Simulation summary

NaSr3TaO6 (R-3c) | DFT (r2SCAN) | convex hull distance ΔE_hull 0.0 meV/atom | E_coh 5.91 eV/atom | mass per unit volume 5.83 g/cc | formation enthalpy with spin-orbit coupling -3.047 eV/atom
RbTlMoO4 (P2_1/m) | DFT (r2SCAN) | effective electron mass at 19° to the [10−1] direction 1.2 m_e | electron effective mass along b 2.0 m_e | effective electron mass at 11° to the [101] direction 2.4 m_e
V2O5 (Pbam), +3% shear strain between [010] and [001] | DFT (r2SCAN) | mean distance to the closest neighbouring atom 1.692 Å | shortest O nearest-neighbour distance 1.630 Å | longest O–X distance (X = first-shell neighbor) 1.811 Å
LaPtSn (P-6m2) | LAK | atomic volume 26.2 Å³/atom [measured: LaPtSn (Pnma): volume 23.63 Å³/atom (diffraction)]
MnAu6 (P4/mmm) | DFT (r2SCAN) | formation energy per atom -0.07 eV/atom
ZrCoCu (211) (Imma) | DFT (r2SCAN) | γ_surf 1.99 J m-2
MgNiZrO4 (P1) | r2SCAN+U | atomic volume 11.0 Å³/atom
BaPtP (P21/c) | r2SCAN+rVV10 | interband absorption edge 0.46 eV | solar absorptance of an opaque sample 57 % | fraction of daylight transmitted by a 10-nm-thick film 38 % | hyperbolic bandwidth 0.00 eV | average imaginary part of the interband relative permittivity (800–2500 nm) 13
SiGe(110)/AlP(110) heterojunction | r2SCAN+rVV10 (remark: not checked against measurements) | ΔE_v (SiGe relative to AlP) 1.50 eV
SnPb7Se4Te4 (Pm), (010) biaxial strain, ε = -0.8% | r2SCAN+rVV10 | longest Sn–X distance (X = first-shell neighbor) 3.246 Å | perpendicular strain ε_⊥ along the (010) normal 0.545 %
BaFeTeO6 (P312) | r2SCAN+U (remark: the magnetic order is undecided) | site magnetic moment (max.) 3.41 μB | μ_0M_s 0.35 T | FM stabilisation energy against the most favourable competing order 0.0 meV per magnetic atom
HfSiO4(101) with an As(0001) overlayer | r2SCAN+rVV10 | minimum distance across the interface d_min 2.91 Å | interfacial dipole energy -0.09 eV
Sr2Ti2O5 (Cc) | hybrid DFT (HSE06) | computed energy band gap 1.30 eV
LaY2O4 (Cmcm), (001) biaxial strain, ε = -1.5% | MACE-MPA-0 (machine-learned potential) | strain energy 4.533 meV/atom | ⟨σ_∥⟩ (tension positive) -3.221 GPa
Ni10Au2In3Bi (Pmmm) | MACE-MPA-0 (machine-learned potential) | atomic volume 14.3 Å³/atom
Pb3O4 (Pbam), mobile electrons | r2SCAN + spin-orbit coupling | thermopower at 600 K for a doping level of 1e+18 cm⁻³ -575 μV K⁻¹ | thermopower at 600 K for a doping level of 1e+19 cm⁻³ -378 μV K⁻¹ | thermopower at 600 K for a doping level of 1e+20 cm⁻³ -192 μV K⁻¹ | thermopower at 600 K for a doping level of 1e+21 cm⁻³ -63 μV K⁻¹